Computed values

HSE06 run on scheelite-type BaMoO4 finished: computed min. direct gap = 5.586 eV [measured: band gap 4.43 eV (Urbach fit of absorption edge)]
r2SCAN run on K2AgF4 in P21/c, at 300 K finished: frequency at 50% cumulative lattice thermal conductivity = 44 cm-1, frequency at 90% cumulative lattice thermal conductivity = 144 cm-1
r2SCAN run on La3Cu4P4O2 in I4/mmm finished: energy width ΔE of the hyperbolic window = 0.61 eV, mean imaginary dielectric constant ε₂ due to interband transitions at wavelengths of 800 to 2500 nm = 7.2
r2SCAN run on Ag1 Cl6 Ir1 Mg1 in No. 163 finished: Vzz at the Ag nucleus = -2.34 ×10²¹ V/m², EFG asymmetry parameter η at the Ag site = 0.00, Vzz at the Mg nucleus = 0.34 ×10²¹ V/m², EFG asymmetry parameter η at the Mg site = 0.00, magnitude of CQ(Mg) = 1.62 MHz, highest ν_NQR(Mg) = 0.485 MHz
r2SCAN+rVV10 run on Fr2 S3 in No. 36 finished: a-axis electron effective mass = 0.37 mₑ, electron m* (∥ c) = 0.67 mₑ, electron m* (∥ b) = 2.3 mₑ
r2SCAN+rVV10 run on F18 Sb3 Tl1 in No. 147 finished: average self-force constant of Tl = 252 N/m, average self-force constant of Sb = 786 N/m, average self-force constant of F = 165 N/m
r2SCAN run on N1 Se5 Zr4 in No. 12 finished: average Bader charge of Zr = 1.84 e, average Bader charge of N = -2.01 e, average Bader charge of Se = -1.07 e
r2SCAN run on Ca2 Mg1 O6 W1 in No. 14, (10-1) surface finished: surface energy σ = 1.29 J/m2
r2SCAN run on Y3Cr8Al28 in C2/m finished: shortest Cr–Al bond length = 2.58 Å, dNN(Al–Al) = 2.60 Å, shortest Y–Al bond length = 3.14 Å
r2SCAN run on Ta2 V1 W1 in No. 225 finished: interband imaginary permittivity ε″ at 0.5 eV = 66, interband imaginary permittivity ε″ at 0.75 eV = 45, interband imaginary permittivity ε″ at 1 eV = 64, interband imaginary permittivity ε″ at 1.25 eV = 41, interband imaginary permittivity ε″ at 1.5 eV = 23, interband imaginary permittivity ε″ at 2 eV = 17
r2SCAN run on Hf1 La1 Zn17 in No. 160 finished: interband imaginary permittivity ε″ at 3 eV = 21, interband imaginary permittivity ε″ at 5 eV = 6.4
r2SCAN+U run on La2PuO6 in Immm finished: Vzz at the La nucleus = 4.43 ×10²¹ V/m², EFG asymmetry parameter η at the La site = 0.02, magnitude of CQ(La) = 22.1 MHz, highest ν_NQR(La) = 4.73 MHz
HSE06 run on P1 Se2 Y3 in No. 71 finished: computed band gap = 0.00 eV
r2SCAN run on ThAs2 in Pnma finished: Re(ε) at 633 nm = 18, imaginary dielectric function ε2(633 nm) = 20
MACE-MPA-0+D3(BJ) (machine-learned potential) run on C2H6Zn in No. 14, at 2 GPa (remark: doubtful: it relaxed to a cell whose proportions differ from the given one's by over 8%) finished: V/N = 9.4 Å3/atom
r2SCAN run on Al3 Au1 Ca3 Ge2 in No. 189 finished: stiffness matrix element C11 = 131 GPa, stiffness matrix element C12 = 33.1 GPa, stiffness matrix element C13 = 35.9 GPa, stiffness matrix element C33 = 155 GPa, stiffness matrix element C44 = 68.4 GPa